Calculated properties

Compound & Space group & Case & expt. & Method & Remark & Result \\
\hline
Hf1 O9 Rh2 Sr4 & P321 & - & - & HSE06 & - & calculated direct band gap 3.91 eV; calculated electronic band gap E_g with SOC included 3.84 eV; calculated direct band gap with SOC 3.84 eV \\
In1 Pd1 Te1 & F4̄3m & - & - & r2SCAN & - & mean energy of the filled tellurium 5s states measured from the Fermi level -11.84 eV; Te 5p PDOS per atom integrated over occupied states 4.1; mean energy of the filled tellurium 5p states measured from the Fermi level -3.79 eV \\
In4 La5 Y1 & P4/mmm & - & - & r2SCAN & - & maximum ρλ over the transport axes 112 ×10⁻¹⁶ Ω m² \\
Bi1 I1 Sr2 & Imma & - & - & PBEsol & - & speed of sound (shear waves, polycrystal) 1.662 km s⁻¹; Debye characteristic temperature from elastic data 162.5 K \\
RbLa2Cl6 & C2/c & - & - & HSE06 & - & maximum absolute local magnetic moment on La (atomic-sphere integration) 0.17 μ_B \\
CuBe2GaTe4 & I-42m & - & - & HSE06 & - & magnetic moment 0.00 μB/atom \\
(061)-oriented As2 Ba1 Rh1 surface & Cmcm & - & - & r2SCAN+rVV10 & - & surface formation energy 0.83 J/m² \\
Ca1 Ni2 P1 Si1 & P4/nmm & - & - & r2SCAN & - & G-modulus 69.8 GPa; Young modulus 178 GPa; Poisson coefficient 0.27; ρ 5.01 g/cc; K 131 GPa; universal anisotropy index A^U 0.32 \\
Au1 Ge1 La4 O1 & Cmcm & - & - & r2SCAN & - & electric field gradient V_zz at Ge -6.97 ×10²¹ V/m²; η_Q(Ge) 0.08; size of the Ge NMR quadrupolar coupling C_Q 33.0 MHz; highest Ge NQR frequency 5.50 MHz; electric field gradient V_zz at O 4.59 ×10²¹ V/m²; η_Q(O) 0.01 \\
Au1 Br1 Cs1 Rb1 & R3m & - & - & r2SCAN+rVV10 & - & effective mass of electrons in the (001) plane 0.49 m₀; conduction-band effective mass along c 0.35 m₀ \\
Cu3Ga3Te4Se2 & C2 & - & - & HSE06 & - & calculated direct band gap 1.31 eV \\
ErZn12 on Ge(111) & - & - & - & r2SCAN & - & interfacial energy 0.77 J/m² \\
Pb (111)/GaSe monolayer contact & - & - & - & r2SCAN+rVV10 & - & unrelaxed work of adhesion 0.306 J/m²; vertical distance between the monolayer and the surface 3.49 Å; WF of the contact 3.82 eV; shift of the vacuum level caused by the 2D overlayer 0.106 eV \\
rock-salt SrO & - & Sr diffusion via vacancies, q=-2 & - & r2SCAN & not checked against measurements & 1NN hop barrier (d = 3.65 Å) 1.80 eV \\
Ir1 Ni2 Pt1 & P4/mmm & - & - & r2SCAN & - & minimum Ni–Ir interatomic distance 2.57 Å; minimum Ni–Pt interatomic distance 2.63 Å \\
F6 U1 V1 & Fm3̄m & - & - & r2SCAN+U & - & net magnetization 0.38 T \\
Ba1 In3 Zn1 & I4̄m2 & - & - & PBEsol & - & formation energy from the elements -0.34 eV per atom \\
Sr2InGaO5 & Cmc21 & - & - & r2SCAN & - & frequency of the strongest IR mode 380 1/cm; integrated intensity of the strongest infrared absorption band 902 km/mol; total infrared absorption intensity 5523 km/mol; maximum polar-mode LO frequency ω_LO 668 1/cm \\
Ba4 Cl1 H1 N2 & R3̄m & in the unit cell of Sr₄N₂HCl & - & PET-MAD-S 1.6 (machine-learned potential) & - & softest optical mode frequency at q = 0 (negative if unstable) 45.97 1/cm \\
Sr6Y2ZrN6 & P-31m & - & - & r2SCAN & - & compression modulus 60 GPa \\
Ag1 In2 Sb1 Te2 & Cmc2₁ & - & - & HSE06 + SOC & - & intrinsic electrical conductivity divided by the relaxation time at room temperature 0.0014 ×10¹⁸ per Ω m s; intrinsic electrical conductivity divided by the relaxation time at 600 K 0.11 ×10¹⁸ per Ω m s; intrinsic electrical conductivity divided by the relaxation time at 900 K 0.57 ×10¹⁸ per Ω m s \\
B1 Cu1 S2 & P2₁ & under uniaxial strain of +0.75% in the [001] direction & unstrained B1 Cu1 S2 (I-42d): band gap = 3.61 eV (powder, UV-Vis diffuse reflectance) & PBEsol & - & calculated band gap 0.86 eV \\
B6 In1 Mn1 O18 Sr6 & P1̄ & - & - & r2SCAN+U & - & site-projected magnetic moment of Mn 3.39 μ_B \\
Ce1 Cu1 Na1 Te3 & Cmcm & - & - & r2SCAN & - & E_g (r2SCAN, no SOC) 0.55 eV \\
Cu1 In8 Sr2 & P4/mmm & - & - & r2SCAN & - & CIELAB lightness 91; a* value 0.00; CIELAB b* (+ yellow, − blue) 2; CIELAB chroma 2 \\
Cu1 S1 Sc1 Se1 & C2/m & - & - & r2SCAN + SOC & The undoped crystal's own electrons and holes change the coefficient by 10 μV/K or more up to 10¹⁸ per cm³ at 900 K, and the second set's often at heavier doping and lower temperature too. Those values hang on the gap, and on giving electrons and holes the same relaxation time. r2SCAN usually makes a gap too narrow. HSE06 gives these bands a gap of 1.63 eV & thermoelectric power of the undoped crystal at 600 K with density-of-states scattering 714 μV K⁻¹; thermoelectric power of the undoped crystal at 900 K with density-of-states scattering 435 μV K⁻¹ \\
Mo1 Ti2 Zn1 & Fm3̄m & - & - & r2SCAN & - & calculated band gap 0.00 eV \\
Al5 Pt3 Sr1 & Cmcm & - & - & r2SCAN & - & formation energy from the elements -0.98 eV per atom \\
Bi1 In1 Pd4 & C2/m & - & - & r2SCAN & - & electric field gradient V_zz at In 5.98 ×10²¹ V/m²; η_Q(In) 0.34; size of the In NMR quadrupolar coupling C_Q 112 MHz; highest In NQR frequency 18.4 MHz; electric field gradient V_zz at Bi -28.5 ×10²¹ V/m²; η_Q(Bi) 0.18 \\
TlBa₂CuO₅ (Tl-1201) & - & - & - & r2SCAN & - & Cu 3d PDOS per atom integrated over occupied states 9.1; mean energy of the filled copper 3d states measured from the Fermi level -2.76 eV; O 2p PDOS per atom integrated over occupied states 5.1; mean energy of the filled oxygen 2p states measured from the Fermi level -1.79 eV \\
(101̄1)-oriented Na1 O3 V1 surface & R3̄ & - & - & r2SCAN+rVV10 & - & surface formation energy 0.55 J/m² \\
anhydrite-type NaClO₄ & - & electrons as charge carriers & - & r2SCAN + SOC & - & thermopower S with 1e+18 carriers/cm³ at 600 K -520 μV K⁻¹; thermopower S with 1e+19 carriers/cm³ at 600 K -324 μV K⁻¹; thermopower S with 1e+20 carriers/cm³ at 600 K -144 μV K⁻¹ \\